Computed values

compound  symmetry  case  experiment  functional  remark  result
CsRh(SeO4)2  P-3  -  -  DFT-HSE06  -  calculated min. direct gap 3.91 eV
Pt3CdIn2  P6/mmm  -  -  DFT-r2SCAN  -  ρ(300 K) for 8 nm × 8 nm wire from r2SCAN 11.0 μΩ cm
AuAg2In  P-3m1  -  -  DFT-r2SCAN  -  ΘD (elastic) 142.1 K
ZnMo6S8  P-1  -  -  DFT-r2SCAN  -  density 5.16 g/cc; energy above the lowest-energy combination of other phases 47 meV per atom; cohesion energy 4.69 eV per atom; D(EF) 0.24 per eV per atom
Li3SbS4  P-43m  -  -  DFT-PBE  -  density 1.91 g/cc; cohesion energy 3.26 eV per atom
K3NaMg4Sb4  I4mm  -  -  DFT-PBEsol  doubtful  reciprocal of the direction-averaged inverse hole effective mass 0.309 mₑ
naquite (FeSi)  -  -  highest zone-centre phonon = 436 cm⁻¹ (cubic B20, Raman scattering)  DFT-PBEsol  without LO-TO splitting  maximum zone-center phonon frequency (no LO-TO splitting) 482 cm^-1
AgZn2InSe4  I-42m  -  -  DFT-r2SCAN  -  Fröhlich polaron coupling constant αe of conduction-band electrons 0.29; large electron polaron binding energy 7.9 meV; Fröhlich polaron coupling constant αh of valence-band holes 0.70; Fröhlich polaron binding energy for holes 19.0 meV; ⟨ħω_LO⟩ 27 meV; high-frequency dielectric constant ε∞ used in the polaron model 7.30
β-Na2S2  -  -  -  DD-RSH-CAM  -  calculated band gap 3.5 eV
CsPbBr2Cl  P4/mmm  biaxially strained by +1% in the (110) plane  -  DFT (LDA)  -  minimum optical phonon frequency ω_min at the Γ point (imaginary modes negative) -40.72 cm^-1
SbPO4  P21/m  -  density = 4.45 g/cm³ (X-ray density)  vdW-DF3-opt2  -  density 4.43 g/cc; energy above the lowest-energy combination of other phases -71 meV per atom
N3S4Cl  Cmcm  -  -  DFT-r2SCAN  -  net magnetic moment μ 0.0 μB per atom
BN  F-43m  -  highest zone-centre phonon = 1054 cm⁻¹  rev-vdW-DF2  without LO-TO splitting  maximum zone-center phonon frequency (no LO-TO splitting) 1033 cm^-1
rock-salt LiCl  Fm-3m  at 5 GPa  LiCl (Fm-3m) at ambient pressure: Debye temperature = 420 K; LiCl (rock salt, Fm-3m) at ambient pressure: longitudinal speed of sound = 5.256 km/s (295 K, Hill average of single-crystal constants, ultrasonic pulse), transverse speed of sound = 3.052 km/s (295 K, Hill average of measured single-crystal constants, ultrasonic pulse)  PET-OMAD-S (machine-learned potential)  -  aggregate compressional wave velocity VP 6.458 km/s; vt (polycrystal) 3.682 km/s; ΘD (elastic) 499.5 K
LiY2CCl2  P-3m1  -  -  DFT-r2SCAN  -  density 3.98 g/cc; energy above the lowest-energy combination of other phases 2 meV per atom; cohesion energy 4.91 eV per atom; D(EF) 0.24 per eV per atom
RuCoGa2  P4/mmm  -  -  DFT-PBEsol  -  mean density of states in a window of roughly ±0.2 eV centred on EF 0.587 states/eV per atom; average vF 3.565 10⁵ m/s; Voigt–Reuss–Hill shear modulus 97.95 GPa; Hill-averaged Young's modulus 254.7 GPa; elastic stiffness constant C11 306.1 GPa; elastic stiffness constant C12 161.5 GPa
Cr4ZnSiB4  Cmmm  -  -  DFT-r2SCAN  -  shear elastic modulus 154 GPa; elastic modulus 385 GPa
Nb2Mo2N3  R-3m  nonmagnetic calculation  -  DFT-r2SCAN  -  shear elastic modulus 163 GPa; elastic modulus 419 GPa
ordered AlP0.5As0.5  P3m1  biaxially strained by +3.6% in the (0001) plane  -  PBEsol on HSE06 bands with spin–orbit coupling  -  directionally averaged electron mobility at room temperature 797.3 cm2/V·s; average electron mobility in the strained plane at room temperature 1066 cm2/V·s; μe,⊥(300 K) along the strain-plane normal 259.1 cm2/V·s; hole mobility μh at room temperature (averaged over directions) 233.7 cm2/V·s; μp (∥ strained plane, avg., 300 K) 130.7 cm2/V·s; μh,⊥ (⊥ to strained plane, T = 300 K) 439.6 cm2/V·s
PbGe2Se3  Ama2  -  -  DFT-HSE06  -  calculated min. direct gap 1.33 eV
RbAu3Se2  P-3m1  -  -  DFT-PBE  -  minimum optical phonon frequency ω_min at the Γ point (imaginary modes negative) 25.49 cm^-1; average high-frequency dielectric constant 5.659; directionally averaged long-wavelength refractive index 2.379; signed birefringence (nε − nω) -0.440
PtS  P42/mmc  at 16 GPa  PtS (P42/mmc) at ambient pressure: volume = 18.36 Å³/atom (diffraction)  PW91  -  mean atomic volume 17 Å^3/atom
GeSi grown at 550 °C with 5% Si and Al doping of 10^20.11 cm⁻³  -  -  -  VASP (PBEsol)  -  log10 p (cm^-3) 20.11; log₁₀ of the solubility C_sol in cm⁻³ 20.48; supersaturation in energy terms -0.208 eV
+1% strained, functionalized Si surface made up of H-Si-Si-CH3 dimers  -  -  -  DFT-PBE  -  sum of the strain and steric energies 0.09 eV per dimer; ionisation energy I 4.07 eV